Laboratory data

By experiment, one obtains for H2C2N (Pna21, Z = 8, 240 K, diffraction) a unit cell volume of 419 Å³.

Measurements on YbC6 (stage-1 graphite intercalation compound, A-alpha-A-beta stacking, P63/mmc, 14 atoms per cell) yield a unit cell volume of 148 Å³.

By experiment, one obtains for RbNb2BiO7 (Pmc21, Z = 2, 295 K, powder XRD) a unit cell volume of 326 Å³.

Measurements on TlGeS2 (Pnma, 32 atoms per cell, diffraction) yield a unit cell volume of 818 Å³.

Measurements on PtAsS (P213, 12 atoms per cell) yield a unit cell volume of 208 Å³.

Measurements on Sr2FeO4 (I4/mmm, Z = 2, 300 K, synchrotron powder X-ray diffraction) yield a unit cell volume of 185 Å³.

By experiment, one obtains for Ba3Si4P6 (P21/m, 26 atoms per cell, diffraction) a unit cell volume of 624 Å³.

Measurements on RbBr (Fm-3m, 8 atoms per cell, 293 K, X-ray back-reflection) yield a unit cell volume of 327 Å³.

Measurements on GdNi5 (CaCu5 type, P6/mmm, 6 atoms per cell) yield a unit cell volume of 83 Å³.

By experiment, one obtains for C9H9NO4 (P-1, Z = 2, 100 K, diffraction) a unit cell volume of 420 Å³.

Measurements on CdAs2 (tetragonal, I4122, 12 atoms per cell, 300 K) yield a unit cell volume of 296 Å³.

By experiment, one obtains for TaC (rock salt, Fm-3m, 8 atoms per cell) a unit cell volume of 88 Å³.

Measurements on CeRhIn5 (P4/mmm, Z = 1, single crystal, single-crystal diffraction) yield a unit cell volume of 164 Å³.

Measurements on GdClH2 (R-3m, hexagonal axes, 24 atoms per cell) yield a unit cell volume of 364 Å³.

Measurements on TmAl2 (Fd-3m, Z = 8) yield a unit cell volume of 470 Å³.

Measurements on Ca5(PO4)3F (hexagonal, P63/m, Z = 2) yield a unit cell volume of 523 Å³.

By experiment, one obtains for ZnC6O2N4H4 (P212121, 68 atoms per cell, 293 K, diffraction) a unit cell volume of 795 Å³.

Measurements on Na2ZnC6O10N2H10S2 (P21/c, Z = 2, 296 K, diffraction) yield a unit cell volume of 694 Å³.

Measurements on YbAgO2 (R-3m, hexagonal axes, 12 atoms per cell, diffraction) yield a unit cell volume of 179 Å³.

By experiment, one obtains for FeSO3 (R-3, hexagonal axes, Z = 18, diffraction) a unit cell volume of 1100 Å³.

Measurements on Zr3Sc4O12 (R-3, hexagonal axes, Z = 3, X-ray diffraction) yield a unit cell volume of 662 Å³.

By experiment, one obtains for CdSiP2 (I-42d, Z = 4) a unit cell volume of 337 Å³.

By experiment, one obtains for YbS (Fm-3m, Z = 4) a unit cell volume of 184 Å³.

By experiment, one obtains for Sm3GaFeS7 (P63, 24 atoms per cell, 293 K, X-ray diffraction) a unit cell volume of 506 Å³.

Measurements on Nb2H10C4Cl8O3 (P212121, Z = 4, 100 K, diffraction) yield a unit cell volume of 1670 Å³.

By experiment, one obtains for SiO2 (high cristobalite, Fd-3m, Z = 8, high-temperature form) a unit cell volume of 361 Å³.

Measurements on BaZnO2 (P3121, 12 atoms per cell, diffraction) yield a unit cell volume of 202 Å³.

By experiment, one obtains for PrH6C3O9 (P21/c, Z = 4, 298 K, diffraction) a unit cell volume of 823 Å³.

Measurements on NaScO2 (R-3m, hexagonal axes, Z = 3, diffraction) yield a unit cell volume of 141 Å³.

By experiment, one obtains for Sn4P3 (hR7, R-3m, hexagonal axes, Z = 3) a unit cell volume of 482 Å³.

By experiment, one obtains for C10H9NO3 (P-1, 46 atoms per cell, 150 K, diffraction) a unit cell volume of 446 Å³.

Measurements on Cs3In3P4O16 (C2/c, Z = 4, 293 K, diffraction) yield a unit cell volume of 1640 Å³.